Simulation summary

| compound | space group | functional | result | expt. |
|---|---|---|---|---|
| CeNiB<sub>4</sub> | Cmmm | r2SCAN meta-GGA | elastic shear modulus 143 GPa; elastic modulus (E) 346 GPa | - |
| LiAg2AuTe2 | I4_122, No. 98 | r2SCAN+rVV10 | elastic shear modulus 14.1 GPa; elastic modulus (E) 38.1 GPa | - |
| ZrNbCo | Fddd | DFT (PBE) | elastic shear modulus 37 GPa; elastic modulus (E) 102 GPa | - |
| Nd3Mg13 | R3m | DFT (PBE) | elastic shear modulus 12 GPa; elastic modulus (E) 31 GPa | - |
| FeNiB<sub>2</sub> | Amm2 | r2SCAN meta-GGA | elastic shear modulus 155 GPa; elastic modulus (E) 388 GPa | - |
| PrNi<sub>3</sub>Ge<sub>2</sub> | P6/mmm | DFT (PBE) | elastic shear modulus 49.5 GPa; elastic modulus (E) 131 GPa | - |
| HfCoC2 | P4/nmm | r2SCAN meta-GGA | elastic shear modulus 144 GPa; elastic modulus (E) 368 GPa | - |
| VCrBe<sub>4</sub> | P-3m1 | r2SCAN meta-GGA | elastic shear modulus 152 GPa; elastic modulus (E) 326 GPa | - |
| Li3Sc2S4Cl | R-3m | r2SCAN meta-GGA | elastic shear modulus 36 GPa; elastic modulus (E) 88 GPa | - |
| TiRe<sub>2</sub>Co<sub>3</sub>P<sub>3</sub> | Amm2 | r2SCAN meta-GGA | elastic shear modulus 127 GPa; elastic modulus (E) 330 GPa | - |
| WReAl2 | P4mm | r2SCAN meta-GGA | elastic shear modulus 155.9 GPa; elastic modulus (E) 378 GPa | - |
| Rb<sub>2</sub>Mo<sub>6</sub>Se<sub>3</sub>S<sub>3</sub> | P-6 | r2SCAN+rVV10 | elastic shear modulus 22 GPa; elastic modulus (E) 56 GPa | - |
| Ta<sub>3</sub>Be<sub>2</sub> | P4/mbm | r2SCAN meta-GGA | elastic shear modulus 114.8 GPa | - |
| U<sub>2</sub>Mn | P6/mmm | r2SCAN meta-GGA | elastic shear modulus 133 GPa; elastic modulus (E) 295 GPa | - |
| Ba6CdSn3Nb2O18 | I4/m | r2SCAN meta-GGA | elastic shear modulus 79 GPa; elastic modulus (E) 201 GPa | - |
| K<sub>2</sub>GeF<sub>6</sub> | P-3m1 | r2SCAN+rVV10 | elastic shear modulus 20 GPa; elastic modulus (E) 52 GPa | - |
| MnO | I-4m2 | r2SCAN+rVV10 | elastic shear modulus 22 GPa; elastic modulus (E) 63 GPa | MnO (cubic, Fm-3m): shear modulus 66 GPa (polycrystal, 293 K, isotropic average from single-crystal data), Young's modulus 173 GPa (293 K, polycrystal average from single-crystal data) |
| NaCl-type MnTe | - | r2SCAN+rVV10 | elastic shear modulus 35 GPa; elastic modulus (E) 88 GPa | MnTe (F-43m): Young's modulus 34 GPa (film, nanoindentation on the) |
| GdNi2B2 | I4/mmm | r2SCAN meta-GGA | elastic shear modulus 86.9 GPa; elastic modulus (E) 215 GPa | - |
| K<sub>2</sub>Tl<sub>8</sub>Se<sub>5</sub> | I422 | r2SCAN+rVV10 | elastic shear modulus 13 GPa; elastic modulus (E) 32 GPa | - |
| Re<sub>2</sub>BeSi<sub>3</sub> | I4<sub>1</sub>md | r2SCAN meta-GGA | elastic shear modulus 212 GPa; elastic modulus (E) 497 GPa | - |
| FeO(OH) | P2<sub>1</sub>2<sub>1</sub>2<sub>1</sub> | r2SCAN+U | elastic shear modulus 94 GPa; elastic modulus (E) 234 GPa | - |
| CaAgPb | Pnma | r2SCAN meta-GGA | elastic shear modulus 24 GPa; elastic modulus (E) 62 GPa | - |
| RbAuSi<sub>4</sub>As<sub>4</sub> | P2/m | r2SCAN+rVV10 | elastic shear modulus 15 GPa; elastic modulus (E) 39 GPa | - |
| KNaV<sub>2</sub>N<sub>4</sub> | P2<sub>1</sub>/m | r2SCAN+rVV10 | elastic shear modulus 45 GPa; elastic modulus (E) 116 GPa | - |
| jeppeite (K<sub>2</sub>Ti<sub>6</sub>O<sub>13</sub>) | - | r2SCAN+rVV10 | elastic shear modulus 61 GPa; elastic modulus (E) 158 GPa | Young's modulus 274.4 GPa (single crystal, whisker, along its axis) |
| EuIrAl<sub>4</sub>Si<sub>2</sub> | P4/mmm | r2SCAN meta-GGA | elastic shear modulus 56 GPa; elastic modulus (E) 141 GPa | - |
| Sn2Mo3O8 | Cm | r2SCAN+rVV10 | elastic shear modulus 30 GPa; elastic modulus (E) 75 GPa | - |
| K2NaGaP2 | Ibam | r2SCAN+rVV10 | elastic shear modulus 17.8 GPa; elastic modulus (E) 44.2 GPa | - |
| LiTaSe2 | R3m | r2SCAN meta-GGA | elastic shear modulus 50 GPa; elastic modulus (E) 123 GPa | - |
| CsAlTi2O6 | Immm | r2SCAN+rVV10 | elastic shear modulus 33.2 GPa; elastic modulus (E) 88.2 GPa | - |
| RuRhSi | Pnma | r2SCAN meta-GGA | elastic shear modulus 100 GPa; elastic modulus (E) 265 GPa | - |